First-principles data

formula	symmetry	theory	result	lab value
La4Ag3	I4/mmm	r²SCAN	E_hull 62 meV per atom; cohesive energy per atom 3.65 eV atom⁻¹; DOS at the Fermi level 0.80 per eV per atom; unenhanced Sommerfeld coefficient γ 13.23 mJ/(mol K²); crystal density 7.03 g/cm^3	-
Pt3MgSc2	P4/mmm	r²SCAN	E_hull 10 meV per atom; cohesive energy per atom 5.66 eV atom⁻¹; DOS at the Fermi level 0.43 per eV per atom; unenhanced Sommerfeld coefficient γ 6.12 mJ/(mol K²); crystal density 11.36 g/cm^3; heat of formation with spin-orbit effects included -1.153 eV atom⁻¹	-
Ga5Pt2La	Immm	r²SCAN	E_hull 47 meV per atom; cohesive energy per atom 4.45 eV atom⁻¹; DOS at the Fermi level 0.28 per eV per atom; unenhanced Sommerfeld coefficient γ 5.20 mJ/(mol K²); crystal density 9.78 g/cm^3; heat of formation with spin-orbit effects included -0.756 eV atom⁻¹	-
PtSc6As2S3	C2/m	r²SCAN	E_hull 66 meV per atom; cohesive energy per atom 5.46 eV atom⁻¹; DOS at the Fermi level 0.53 per eV per atom; unenhanced Sommerfeld coefficient γ 14.9 mJ/(mol K²); crystal density 5.14 g/cm^3; heat of formation with spin-orbit effects included -1.758 eV atom⁻¹	-
ScMgAg	Pnma	r²SCAN	E_hull 24 meV per atom; cohesive energy per atom 3.04 eV atom⁻¹; DOS at the Fermi level 0.79 per eV per atom; unenhanced Sommerfeld coefficient γ 5.55 mJ/(mol K²); crystal density 4.73 g/cm^3	-
RhPd8Ag2	C2/m	r²SCAN	E_hull 39 meV per atom; cohesive energy per atom 3.99 eV atom⁻¹; DOS at the Fermi level 1.00 per eV per atom; unenhanced Sommerfeld coefficient γ 25.9 mJ/(mol K²); crystal density 11.56 g/cm^3	-
Ni2ZnP	Pnma	r²SCAN	E_hull 30 meV per atom; cohesive energy per atom 3.93 eV atom⁻¹; DOS at the Fermi level 0.26 per eV per atom; unenhanced Sommerfeld coefficient γ 2.44 mJ/(mol K²); crystal density 7.44 g/cm^3	-
RhFe3Sc2	P6_3/mmc	r²SCAN	E_hull 78 meV per atom; cohesive energy per atom 4.95 eV atom⁻¹; DOS at the Fermi level 0.53 per eV per atom; unenhanced Sommerfeld coefficient γ 7.56 mJ/(mol K²); crystal density 6.56 g/cm^3	-
Rh4MnY2As3	P-4m2	r²SCAN	E_hull 59 meV per atom; cohesive energy per atom 5.14 eV atom⁻¹; DOS at the Fermi level 0.47 per eV per atom; unenhanced Sommerfeld coefficient γ 11.2 mJ/(mol K²); crystal density 8.31 g/cm^3	-
Ta2NiAl	P4mm	r²SCAN	E_hull 96 meV per atom; cohesive energy per atom 6.34 eV atom⁻¹; DOS at the Fermi level 0.56 per eV per atom; unenhanced Sommerfeld coefficient γ 5.32 mJ/(mol K²); crystal density 12.31 g/cm^3; heat of formation with spin-orbit effects included -0.298 eV atom⁻¹	-
cubic titanium trialuminide (TiAl3)	-	r²SCAN	E_hull 33 meV per atom; cohesive energy per atom 4.27 eV atom⁻¹; DOS at the Fermi level 0.55 per eV per atom; unenhanced Sommerfeld coefficient γ 5.20 mJ/(mol K²); crystal density 3.45 g/cm^3	TiAl3 (I4/mmm): density = 3.3 g/cm³
Mn8WZr3	P1	r²SCAN	E_hull 90 meV per atom; cohesive energy per atom 4.28 eV atom⁻¹; DOS at the Fermi level 0.86 per eV per atom; unenhanced Sommerfeld coefficient γ 24.2 mJ/(mol K²); crystal density 7.87 g/cm^3; heat of formation with spin-orbit effects included -0.037 eV atom⁻¹	-
Pd5CaP	P4/mmm	r²SCAN	E_hull 51 meV per atom; cohesive energy per atom 4.33 eV atom⁻¹; DOS at the Fermi level 0.22 per eV per atom; unenhanced Sommerfeld coefficient γ 3.64 mJ/(mol K²); crystal density 8.89 g/cm^3	-
K3Ag2FeF9	C2/m	r2SCAN+U	E_hull 17 meV per atom; DOS at the Fermi level 0.12 per eV per atom; unenhanced Sommerfeld coefficient γ 4.3 mJ/(mol K²); crystal density 3.99 g/cm^3	-
WTaSc2C4	P2/m	r²SCAN	E_hull 0.0 meV per atom; cohesive energy per atom 7.46 eV atom⁻¹; DOS at the Fermi level 0.24 per eV per atom; unenhanced Sommerfeld coefficient γ 4.48 mJ/(mol K²); crystal density 9.17 g/cm^3; heat of formation with spin-orbit effects included -0.647 eV atom⁻¹	-
stumpflite (PtSb)	-	r²SCAN	E_hull 12 meV per atom; cohesive energy per atom 4.54 eV atom⁻¹; DOS at the Fermi level 0.45 per eV per atom; unenhanced Sommerfeld coefficient γ 2.10 mJ/(mol K²); crystal density 12.59 g/cm^3; heat of formation with spin-orbit effects included -0.392 eV atom⁻¹	formation enthalpy = -105 kJ/mol (298.15 K, direct synthesis calorimetry)
ZnPd6W	P4/mmm	r²SCAN	E_hull 16 meV per atom; cohesive energy per atom 4.48 eV atom⁻¹; DOS at the Fermi level 0.34 per eV per atom; unenhanced Sommerfeld coefficient γ 6.32 mJ/(mol K²); crystal density 12.55 g/cm^3; heat of formation with spin-orbit effects included -0.219 eV atom⁻¹	-
PdPtAl2	P21	r²SCAN	E_hull 0.0 meV per atom; cohesive energy per atom 5.27 eV atom⁻¹; DOS at the Fermi level 0.20 per eV per atom; unenhanced Sommerfeld coefficient γ 1.88 mJ/(mol K²); crystal density 10.22 g/cm^3; heat of formation with spin-orbit effects included -1.018 eV atom⁻¹	-
Mg2AuZn	Cmcm	r²SCAN	E_hull 5 meV per atom; cohesive energy per atom 2.48 eV atom⁻¹; DOS at the Fermi level 0.24 per eV per atom; unenhanced Sommerfeld coefficient γ 2.24 mJ/(mol K²); crystal density 7.21 g/cm^3; heat of formation with spin-orbit effects included -0.419 eV atom⁻¹	-
Nb4Co4Si7	I4/mmm	r²SCAN	E_hull 0.0 meV per atom; cohesive energy per atom 5.79 eV atom⁻¹; DOS at the Fermi level 0.50 per eV per atom; unenhanced Sommerfeld coefficient γ 17.7 mJ/(mol K²); crystal density 6.92 g/cm^3	-
GaPd3Sc4	R-3m	r²SCAN	E_hull 1 meV per atom; cohesive energy per atom 4.76 eV atom⁻¹; DOS at the Fermi level 0.52 per eV per atom; unenhanced Sommerfeld coefficient γ 9.84 mJ/(mol K²); crystal density 6.51 g/cm^3	-
Ni8ZrYB2	P6/mmm	r²SCAN	E_hull 17 meV per atom; cohesive energy per atom 5.40 eV atom⁻¹; DOS at the Fermi level 0.50 per eV per atom; unenhanced Sommerfeld coefficient γ 14.2 mJ/(mol K²); crystal density 7.86 g/cm^3	-
CrNiPdPt	I-4m2	r²SCAN	E_hull 60 meV per atom; cohesive energy per atom 4.67 eV atom⁻¹; DOS at the Fermi level 0.90 per eV per atom; unenhanced Sommerfeld coefficient γ 8.48 mJ/(mol K²); crystal density 12.54 g/cm^3; heat of formation with spin-orbit effects included -0.182 eV atom⁻¹	-
Ir12Fe3Cr	P4/mmm	r²SCAN	E_hull 25 meV per atom; cohesive energy per atom 6.56 eV atom⁻¹; DOS at the Fermi level 0.81 per eV per atom; unenhanced Sommerfeld coefficient γ 30.6 mJ/(mol K²); crystal density 19.02 g/cm^3; heat of formation with spin-orbit effects included -0.128 eV atom⁻¹	-